Calculated properties

Compound, Symmetry, System, Theory, Remark, Result, experiment
Ca2Pd2Si, Fdd2, -, r2SCAN, -, ε_1 at 633 nm -4.8; imaginary part of the dielectric function at 633 nm 14, -
Mg on BeTe(110), -, -, r2SCAN, -, interfacial energy per unit area (γ_int) -0.197 J m⁻², -
CmNiPb, Pnma, -, r2SCAN, -, magnitude of the Cm spin magnetic moment with spin-orbit coupling 6.68 μB, -
ThNiSiH, P3m1, -, r2SCAN, -, calculated bandgap energy 0.00 eV, -
SiO2, P-1, -, HSE06, -, calculated bandgap energy 7.67 eV, SiO2 (phase not stated): band gap = 9.0 eV (300 K)
Fe3RhAl4, I4/mmm, (101) surface, r2SCAN, -, surface energy γ 1.87 J m⁻², -
PtZn4, I4/m, -, r2SCAN, -, reflectivity for light of wavelength 450 nm 60 %; reflectivity for light of wavelength 550 nm 64 %; reflectivity for light of wavelength 633 nm 69 %; reflectivity for light of wavelength 650 nm 70 %, -
Cs2Mo3O9(SeO3), P6_3, -, r2SCAN + spin-orbit coupling, -, energy separation of the spin-split valence bands 0.00 meV; spin splitting of the conduction band 3 meV, -
AgIn2SbTe2, Cmc2_1, "H_i, at the chemical potential limit most favorable to the defect", r2SCAN+rVV10 with HSE06 band edges, further charges may be stable, formation energy with the Fermi level at midgap 1.20 eV, -
TiMo2Al, Ama2, -, r2SCAN, -, volume per atom 15.4 Å³/atom, -
La12Ni6Au, Im-3, -, r2SCAN, -, ε_1 at 633 nm -8.4; imaginary part of the dielectric function at 633 nm 17, -
Li3Zn2SbO6, C2/m, -, r2SCAN, -, frequency of the highest phonon mode 682 1/cm; highest longitudinal-optic mode frequency at the Brillouin zone centre 682 1/cm; phonon band center 337 1/cm; Debye temperature from the first moment of the phonon density of states 647 K; largest phonon band gap 0 1/cm; E_ZPE 62.7 meV atom⁻¹, "Debye temperature = 515 K (polycrystal, calorimetric, relaxation calorimetry)"